Simulation summary

DFT-PBEsol predicts that Ni2CoIrSi2 in P4mm has a volume per atom of 11.6 Å3/atom.
DFT-r2SCAN gives gamma-CuTi a volume per atom of 14.1 Å3/atom. Measurements on it find a volume of 14.22 Å³/atom (diffraction).
r²SCAN+rVV10 gives MoO2Cl2·H2O in Pmn21 a volume per atom of 15.0 Å3/atom. In the lab, MoO2Cl2·H2O (Pmn21) shows a volume of 15.51 Å³/atom (diffraction).
DFT-r2SCAN gives Ni6Cu5In in P2/m a volume per atom of 11.6 Å3/atom.
DFT-r2SCAN gives ordered Hf0.5Zr0.5PdAu2 in P2/c a volume per atom of 17.4 Å3/atom.
DFT-r2SCAN predicts that AlZn2BaSi in I4mm has a volume per atom of 21.4 Å3/atom.
CHGNet 0.3.0 (machine-learned potential) predicts that Sr6AsN in C2/m (-2% strain applied along the [100] axis) has a volume per atom of 40.4 Å3/atom.
DFT-r2SCAN predicts that AlGa2Zn8 in C2/m has a volume per atom of 15.5 Å3/atom.